Computed values

1. ordered In0.5Al0.5P (P3m1, No. 156): PBEsol calculated VBM–CBM gap 1.4 eV [measured: In0.5Al0.5P (zincblende random alloy, F-43m): smallest direct gap = 2.6 eV (film, low-temperature optical absorption)]
2. aluminum chromium selenide Al2CrSe4 (I4/m, No. 87): HSE06 calculated VBM–CBM gap 3.1 eV
3. LiCaPbNbO6 (F-43m, No. 216): HSE06@PBE calculated minimum direct band gap 3.872 eV
4. barium hafnium tin oxide Ba3HfSn2O9 (P-3m1, No. 164): SevenNet-l3i5 (machine-learned potential) B0 147 GPa
5. tetragonal GeP (I4mm): r²SCAN, for the best-conducting or the mean polarisation photon energy at which the imaginary part of the interband dielectric function reaches 1 (highest-conductivity polarization or polarization average) 1.30 eV, lowest plasmon energy for the most conductive or the average polarisation 18.74 eV
6. calcium fluoride CaF2 (Fm-3m, No. 225), +1% strain applied along the [001] axis: r2SCAN mean atomic volume 13 Å^3/atom [measured: unstrained CaF2 (Fm-3m): volume = 13.59 Å³/atom (diffraction)]
7. Ac3SbS3 (R3c): r²SCAN+rVV10 heat of formation -2.2 eV/atom
8. strontium magnesium tantalum oxide Sr3MgTa2O9 (P-3m1, No. 164): HSE06 calculated direct band gap 5.12 eV
9. ZrGeC2 (P3m1): PET-OMAD-S (machine-learned potential) mean atomic volume 14 Å^3/atom
10. BiOF (R-3m, No. 166), -1.2% biaxial strain parallel to (0001): LDA calculated minimum direct band gap 3.053 eV [measured: unstrained BiOF (P4/nmm): band gap = 3.4 eV]
11. InGa3O6 (R3): GW (G₀W₀@PBE) calculated VBM–CBM gap 3.3 eV [measured: (In0.25Ga0.75)2O3 (alloy): band gap = 4.55 eV (film)]
12. niobium zirconium nitride Nb3ZrN4 (P-6m2, No. 187), lattice fixed to that of Hf3ZrN4: r2SCAN density of states N(E) averaged over approximately EF ± 0.2 eV 0.335 states/eV per atom